{"formula": "distrontium stannate", "sg": "Pbam", "xc": "DFT (r2SCAN)", "formation energy [eV/atom]": -2.61}
{"formula": "BaPdTeO6", "sg": "P312", "case": "V_O", "xc": "r²SCAN with HSE06 band edges", "zero phonon line (hole capture at charge 0) [eV]": 1.68}
{"formula": "Ca3LaPt8", "sg": "R3m", "xc": "DFT (r2SCAN)", "mean Bader basin volume (Ca) [Å³]": 12.8, "mean Bader basin volume (La) [Å³]": 19.8, "mean Bader basin volume (Pt) [Å³]": 21.2}
{"formula": "wulfenite (PbMoO4)", "sg": "I41/a", "expt.": "highest zone-centre phonon = 866 cm⁻¹ (powder, Raman)", "xc": "DFT (PBE)", "remark": "without LO-TO splitting", "highest zone-center phonon frequency [cm-1]": 856}
{"formula": "C3H7PO2", "sg": "P-1", "case": "under an applied pressure of 2 GPa", "xc": "HSE06+D3", "longest distance from H to its first shell of neighbours [Å]": 1.407, "change in volume [%]": -15.35}
{"formula": "La3CSb", "sg": "Pm-3m", "xc": "r²SCAN+rVV10", "mean Bader charge (La) [e]": 1.30, "mean Bader charge (C) [e]": -1.99, "mean Bader charge (Sb) [e]": -1.91}
{"formula": "Cs3Sb2I9", "sg": "P-3m1", "xc": "r²SCAN+rVV10", "gap slope with pressure [meV/GPa]": -162, "calculated gap slope with log volume [eV]": 2.31, "calculated least direct gap slope with log volume [eV]": 1.83, "hydrostatic bulk modulus [GPa]": 14.3}
{"formula": "RbCaAs", "sg": "P4/nmm", "case": "valence-band holes", "xc": "HSE06 + spin-orbit coupling", "Seebeck coefficient at 600 K (doping 1e+18 per cm³) [μV/K]": 822, "Seebeck coefficient at 600 K (doping 1e+19 per cm³) [μV/K]": 624, "Seebeck coefficient at 600 K (doping 1e+20 per cm³) [μV/K]": 425, "Seebeck coefficient at 600 K (doping 1e+21 per cm³) [μV/K]": 226}
{"formula": "D023 zirconium trialuminide", "expt.": "Debye temperature = 577 K (single crystal, 295 K, from elastic constants, ultrasonic velocities)", "xc": "DFT (r2SCAN)", "remark": "metallic, and in good metals electrons carry most of the heat", "electronic thermal conductivity by Wiedemann Franz at 300 K [W/(m K)]": 72, "bulk over shear modulus": 1.21, "longitudinal sound speed [km/s]": 7.48, "transverse sound speed [km/s]": 4.69, "mean sound speed [km/s]": 5.16, "Debye temperature [K]": 595, "minimum lattice thermal conductivity [W/(m K)]": 1.4}
{"formula": "La4PtAl12", "sg": "Im-3m", "xc": "DFT (r2SCAN)", "permittivity at 633 nm (ε1)": -2.9, "permittivity at 633 nm (ε2)": 27}
{"formula": "ZrWO4", "sg": "I41/amd", "xc": "r²SCAN + spin-orbit coupling", "spin magnetisation [T]": 0.37}
{"formula": "N", "sg": "P63/mmc", "case": "at 1.5 GPa", "xc": "DFT-LDA", "mean electron effective mass [m_e]": 1.30}